Computed values

Calculations on substitutional lead on the strontium site (Pb_Sr) (10-fold site) in palmierite-type strontium orthovanadate (1 of 6 replaced) with DD-r2SCANH yield a calculated widest gap near the Fermi level of 6.337 eV and a calculated gap between filled and empty levels of 6.337 eV. When undoped Sr3V2O8 (R-3m) is measured, the band gap is 3.45 eV (powder, 295 K, UV-visible diffuse reflectance).
Calculations on ordered Sr0.5Ca0.5Bi (P4/mmm) with r2SCAN+rVV10 yield a wavelength (dip in reflectance) of 450 nm and a reflectance (dip in reflectance) of 26 %.
With r2SCAN + spin-orbit coupling, we obtain for the nickel gallium sulfide NiGaS2 (P-4m2) an orbital moments (spins along b, Ni) of 0.086 μB and an orbital moments (spins along c, Ni) of 0.057 μB.
With r2SCAN+rVV10 shifted to the HSE06 gap, we obtain for the rubidium niobium sulfide Rb3NbS4 (Pnma) a refractive index at 589 nm (along a) of 2.15, a refractive index at 589 nm (along b) of 2.18 and a refractive index at 589 nm (along c) of 2.15.